First-principles data

Compound & Symmetry & System & Theory & Result & measured \\
\hline
Ge$_{2}$Mo$_{3}$SiTi$_{3}$ & P-62m & uniaxial ε_[0001] = +2%, ε$_{⊥}$ = 0 & LAK & density of electronic states g(E) within roughly 0.2 eV on either side of the Fermi level 0.811 states/eV per atom; E$_{strain}$ 4.397 meV/atom; uniaxial stress σ (positive in tension) 4.680 GPa & - \\
antiperovskite Y$_{3}$SnC & - & - & r2SCAN-L & density of electronic states g(E) within roughly 0.2 eV on either side of the Fermi level 0.456 states/eV per atom & - \\
GePdTi & P-6m2 & - & DFT (LDA) & density of electronic states g(E) within roughly 0.2 eV on either side of the Fermi level 0.554 states/eV per atom; average v$_{F}$ 3.377 10⁵ m/s; relative energy E$_{rel}$ (reference: Pnma structure) 68.73 meV/atom & - \\
AlPtSc & P-62m & - & vdW-DF-cx & density of electronic states g(E) within roughly 0.2 eV on either side of the Fermi level 0.708 states/eV per atom & - \\
La$_{2}$MgY & P4mm & - & DFT (r2SCAN) & density of electronic states g(E) within roughly 0.2 eV on either side of the Fermi level 1.262 states/eV per atom; average v$_{F}$ 2.898 10⁵ m/s & - \\
Ba2CuAgGe6 & Amm2 & - & OFR2 & density of electronic states g(E) within roughly 0.2 eV on either side of the Fermi level 0.227 states/eV per atom & - \\
Heusler Co$_{2}$GeMn & - & ε$_{biax}$ = +0.8% in the (001) plane & BLYP & density of electronic states g(E) within roughly 0.2 eV on either side of the Fermi level 0.368 states/eV per atom; average v$_{F}$ 4.748 10⁵ m/s; spin polarisation of the electronic states near the Fermi level 79.19 %; largest local magnetic moment (spin contribution) 3.048 μ_B; E$_{strain}$ 0.996 meV/atom; ⟨σ$_{∥}$⟩ (tension positive) 1.515 GPa & unstrained Co2GeMn (Fm-3m): ordered moment = 3.25 μB (for Mn, XMCD) \\
Cu$_{2}$Ni & P-3m1 & - & WC & density of electronic states g(E) within roughly 0.2 eV on either side of the Fermi level 0.594 states/eV per atom; average v$_{F}$ 4.761 10⁵ m/s & - \\